## non-crystalline La21Ti15.8O63.2
r²SCAN+rVV10 results
remark: a learned potential made the glass
electronic dielectric constant: 4.48
static dielectric constant: 26.0

## AgCu8 (R-3)
SG4 results
density of states within about 0.2 eV of the Fermi level: 0.303 states/eV per atom

## MgO (Fm-3m), B on Mg's site next to Li on Mg's site
r²SCAN results
transition level above valence band (0/-1): 5.42 eV

## Ba2HfTe2S2 (I4/mmm)
r²SCAN+rVV10 results
bulk modulus: 52 GPa

## SrMg2In (P4/nmm)
r²SCAN results
quadrupole coupling size (In): 60.5 MHz
highest NQR line (In): 10.1 MHz

## Y2RhZn16 (R3m)
r²SCAN results
reflectance (450 nm): 59 %
reflectance (550 nm): 56 %
reflectance (633 nm): 59 %
reflectance (650 nm): 60 %

## diamond cubic Si (Fd-3m), Bi on Si's site next to Pt on Si's site
r²SCAN results
binding energy (positive if they attract) (Bi_Si(+1) + Pt_Si(0) → Bi_Si–Pt_Si(+1)): 0.08 eV
binding energy (positive if they attract) (Bi_Si(+1) + Pt_Si(-1) → Bi_Si–Pt_Si(0)): 0.40 eV

## Hf5As4 (11-22) (P63/mcm)
r²SCAN results
work function: 3.88 eV

## Ca2NiIr4P3 (P-4m2)
r²SCAN results
quadrupole coupling size (Ni): 5.15 MHz
highest NQR line (Ni): 2.57 MHz

## Ba5Sb2O10 (Cmc21)
HSE06 results
electronic permittivity: 3.60
refractive index: 1.90
birefringence: 0.079
reflectance below the gap: 0.096
electronic polarisability: 32.3 Å³ per formula unit

## ScPd9Te2 (P4/mmm)
r²SCAN results
states at Fermi level with spin-orbit coupling: 0.71 per eV per atom

## NaTl2In3Cl6 (C2/m)
r²SCAN+rVV10 shifted to the HSE06 gap results
refractive index at 589 nm (at 46° from a): 2.32
refractive index at 589 nm (at 33° from c): 2.40
refractive index at 589 nm (along b): 2.84

## Pd15P2 (R-3)
r²SCAN results
energy of formation: -0.27 eV per atom

## ScAl3O6 (Cc)
r²SCAN results
density: 3.68 g/cm³
energy above competing phases: 93 meV/atom
cohesive energy: 6.54 eV/atom

## C4H13Na5O16P2 (C2/c)
r²SCAN+rVV10 results
volume: 9.8 Å³ per atom
expt.: volume = 10.11 Å³/atom (diffraction)

## orthorhombic CaTi2O4(001) on top of orthorhombic Au2O3(100)
r²SCAN+rVV10 results
remark: this method failed a lab check: work of separation
work of separation: 4.31 J/m²

## C11H9F2NO2 (P-1)
r²SCAN+rVV10 results
electrons per atom (filled shells, N 2p): 3.6
band centre from the valence band top (filled shells, N 2p): -6.15 eV
electrons per atom (filled shells, F 2p): 5.2
band centre from the valence band top (filled shells, F 2p): -6.06 eV

## Mn(SeO3)2 (001) (P21/c), outermost layer half a layer of Mn, subsurface O
r²SCAN+U results
computed gap at face: 0.52 eV

## NaCoAsCl6 (P312)
r²SCAN+U results
electron density of states mass: 15 m_e
effective density of conduction states at 300 K: 1.5e+21 per cm³
distance to the next conduction band of its spin: 0.58 eV
hole mass: 5.2 m_e
hole density of states mass: 5.9 m_e
effective density of valence states at 300 K: 3.6e+20 per cm³

## Cu3Ga3Te4Se2 (C2), magnesium atom occupying a gallium lattice site, Wyckoff 4c, x = 0.04, y = 0.5, z = 0.79, in the chemical potential limit that most favors the defect
r²SCAN+rVV10 with HSE06 band edges results
formation energy with Fermi level at valence band top (charge 0): 0.89 eV
formation energy with Fermi level at valence band top (charge -1): 0.92 eV

## Ni3IrGe4 (Pm)
r²SCAN results
states at the Fermi level per eV per atom of its element (Ni 3d): 0.32
states at the Fermi level per eV per atom of its element (Ir 5d): 0.32
states at the Fermi level per eV per atom of its element (Ge 4s): 0.044
states at the Fermi level per eV per atom of its element (Ge 4p): 0.16

## Ta4VSi3 (I4/mcm)
r²SCAN results
states at the Fermi level per eV per atom of its element (Ta 5d): 0.52
states at the Fermi level per eV per atom of its element (V 3d): 0.64
states at the Fermi level per eV per atom of its element (Si 3p): 0.10

## Ag5Au5Zn2 (C2/m)
r²SCAN results
elastic constant (C11): 144 GPa
elastic constant (C12): 102 GPa
elastic constant (C13): 117 GPa
elastic constant (C22): 142 GPa
elastic constant (C23): 116 GPa
elastic constant (C33): 135 GPa

## BaScZn10 (Pmmm)
r²SCAN results
states at the Fermi level per eV per atom of its element (Ba 5d): 0.77
states at the Fermi level per eV per atom of its element (Sc 3d): 1.00
states at the Fermi level per eV per atom of its element (Zn 3d): 0.006

## Rb4Au2ICl (P2/m)
r²SCAN+rVV10 results
distance to the next valence band: 0.29 eV

## AgNCO (Cmcm), Cr substituting for Ag, 25% Cr
LDA+U results
remark: doubtful: the moment doesn't fit the electron count, so bands are partly filled on this k-mesh
net spin moment of the cell: 4.05 μB
largest spin moment on one atom: 3.805 μB

## Mg5ZnTe2SSe3 (P1)
PBEsol results
longitudinal speed of sound in a polycrystal: 4.209 km/s
transverse speed of sound in a polycrystal: 2.010 km/s
elastic Debye temperature: 224.7 K

## Nb5Mo4Co (P4/mmm)
r²SCAN results
plasma frequency: 5.64 eV
rms Fermi velocity: 5.54 ×10⁵ m/s
resistivity times mean free path: 9.63 ×10⁻¹⁶ Ω m²
lowest plasma frequency: 4.36 eV
highest plasma frequency: 6.18 eV
resistivity times mean free path along best axis: 8.03 ×10⁻¹⁶ Ω m²

## TaW2Mo5 (I4/mmm)
PBEsol results
lowest optical phonon at the zone centre (negative if imaginary): 133.4 cm⁻¹
resistivity from phonons at 300 K (in the basal plane): 4.434 μΩ cm
resistivity from phonons at 300 K (along c): 4.402 μΩ cm
electron-phonon coupling constant λ: 0.270
electrons' mean free path at 300 K: 18.63 nm

## Zr2NiPdAg2In2 (P-4m2)
r²SCAN results
states at the Fermi level per eV per atom of its element (Zr 4d): 0.77
states at the Fermi level per eV per atom of its element (Ni 3d): 0.46
states at the Fermi level per eV per atom of its element (Pd 4d): 0.15
states at the Fermi level per eV per atom of its element (Ag 4d): 0.074
states at the Fermi level per eV per atom of its element (In 5s): 0.012
states at the Fermi level per eV per atom of its element (In 5p): 0.24

## Cs2LiRhH6 (P-3m1)
r²SCAN results
bulk over shear modulus: 1.74
longitudinal sound speed: 2.87 km/s
transverse sound speed: 1.64 km/s
mean sound speed: 1.82 km/s
Debye temperature: 212 K
minimum lattice thermal conductivity: 0.52 W/(m K)

## Mn2Co3Ga (P-3m1)
r²SCAN results
rms displacement along one axis at 298 K (Mn): 0.060 Å
rms displacement along one axis at 298 K (Co): 0.062 Å
rms displacement along one axis at 298 K (Ga): 0.065 Å